Calculated properties

## MnBe8Sn3Si4P16 [I-4]
r2SCAN results
atomic volume: 18.0 A^3/atom

## ordered In0.5GaAl0.5O3 [R-3], under biaxial strain of +1.5% in the (0001) plane
PBEsol results
atomic volume: 10.8 A^3/atom

## rhombohedral LaFeO3
HSE06 results
atomic volume: 12.1 A^3/atom
expt.: LaFeO3 (Pnma): volume = 12.14 Å³/atom (275 K, diffraction)

## TaZr2 [P6/mmm]
r2SCAN results
atomic volume: 20.9 A^3/atom

## ordered Al0.5Ga0.5Te [P4/mmm]
MS2 results
atomic volume: 24.0 A^3/atom

## WO2Cl2 [Pmc21]
rVV10 results
atomic volume: 24.0 A^3/atom

## La2Rh3Au4 [Fmmm]
r2SCAN results
atomic volume: 19.6 A^3/atom

## zinc-blende MgTe
r2SCAN results
atomic volume: 33.8 A^3/atom
expt.: MgTe (P63mc): volume = 33.00 Å³/atom (diffraction)

## Ta5S8 [C2/m]
r2SCAN+rVV10 results
atomic volume: 18.0 A^3/atom

## Nb6GaBi [Pm-3]
r2SCAN results
atomic volume: 18.3 A^3/atom

## Cd2Re2O7 [Fd-3m]
r2SCAN results
atomic volume: 12.2 A^3/atom
expt.: volume = 12.13 Å³/atom (diffraction)

## Y2ZnIn2 [Amm2]
r2SCAN results
atomic volume: 24.1 A^3/atom

## Y6C2OS3 [C2/m]
r2SCAN results
atomic volume: 18.4 A^3/atom

## ordered Hf1.75Zr0.25Al [Cm]
r2SCAN+D3(BJ) results
atomic volume: 20.0 A^3/atom

## Hf3Pt [Pm-3n]
PET-OMat-S (machine-learned potential) results
atomic volume: 19.7 A^3/atom

## ordered KTaSe1.5S0.5 [P3m1]
LDA results
atomic volume: 20.6 A^3/atom

## VRh3In2 [P4/mmm]
r2SCAN results
atomic volume: 15.6 A^3/atom

## CaMg3Au2 [Pmc21]
r2SCAN results
atomic volume: 21.5 A^3/atom

## K2AgCuCl6 [C2/m]
r2SCAN+U+rVV10 results
atomic volume: 23.9 A^3/atom

## Li4AgCl6 [Cc]
r2SCAN results
atomic volume: 21.4 A^3/atom

## Ba4SiGeS4Se4 [Pm], -1.5% uniaxial strain along [010]
MACE-MPA-0 (machine-learned potential) results
atomic volume: 30.3 A^3/atom

## Co4AlS8 [F-43m]
r2SCAN results
atomic volume: 16.6 A^3/atom

## La4Ag3Au [P4/mmm]
r2SCAN results
atomic volume: 27.6 A^3/atom

## Na3CrCl6 [P-31c]
r2SCAN+U results
atomic volume: 24.1 A^3/atom